DFT results

formula	symmetry	case	observed	method	remark	result
Ba2Ag2NiO2Se2	I4/mmm, #139	-	-	r2SCAN meta-GGA	-	magnetic moment 0.00 μB per atom
TiVO4	P2_12_12_1, #19	-	-	r2SCAN+U	-	density 4.97 g/cm³; energy above competing phases 122 meV/atom
Na2TiN2	P42/mcm	-	-	HSE06 hybrid DFT	-	formation energy -0.69 eV per atom
LiPt7	Fm-3m, #225	-	-	DFT (PBE)	-	density of states within about 0.2 eV of the Fermi level 1.170 states/eV per atom
rhombohedral Al4C3	R-3m	-	volume = 11.42 Å³/atom (diffraction)	r2SCAN meta-GGA	-	volume 11.5 Å³ per atom
Sn4P3S	Pm-3m, #221	-	-	PBEsol with the coupling to phonons	-	Sommerfeld coefficient γ 12.86 mJ/(mol K²)
MgAl2Te4	I-42m, #121	-	-	r2SCAN+rVV10	-	magnetic moment 0.00 μB per atom
B2 PdMg	-	-	volume = 15.19 Å³/atom (diffraction)	SCAN	-	volume 15.4 Å³ per atom
Bi3(BF4)2F7	P-42m	-	-	r2SCAN meta-GGA	-	magnetic moment 0.00 μB per atom
Li7Ca6	R-3m, #166	-	-	r2SCAN+rVV10	-	formation energy 0.00 eV per atom
Zn2PBr	R3m	sheet, 4 layers	-	PET-OMAD-S+D3(BJ) (machine-learned potential)	-	cleavage energy 0.45 J/m²
CaGeP2S6	P2_1/c, #14	-	-	r2SCAN+rVV10	-	density 2.82 g/cm³; energy above competing phases 28 meV/atom; cohesive energy 3.94 eV/atom
CaAg10P2	I4/mmm, #139	-	-	r2SCAN meta-GGA	-	formation energy -0.18 eV per atom
TlMnF4	C2/c, #15	-	TlMnF4 (phase not stated): ordered moment = 3.13 μB (for Mn, 1.34 K, neutron powder diffraction)	DFT (PBE)	-	largest atomic moment 3.18 μB; magnetisation 0.47 T; lead of parallel spins over the best other order 0.0 meV per magnetic atom
PbThTe	I4/mmm, #139	-	-	DFT (PBEsol)	-	phonon-limited resistivity at 300 K along the best direction 9.14 μΩ cm; ratio of the highest to the lowest resistivity by direction 8.32; phonon-limited resistivity at 77 K by Ziman's formula 2.79 μΩ cm; rise of the phonon-limited resistivity with temperature at 300 K 0.342 % per K; Drude lifetime of the electrons at 300 K 20.3 fs; plasma energy in PBEsol 4.32 eV
ScAuO2	P6_3/mmc, #194	-	-	DFT (PBEsol)	doubtful	mean distance to the nearest neighbour 2.049 Å; lattice constant c 12.10 Å; mean distance from the Au site to its 2 nearest neighbours 2.029 Å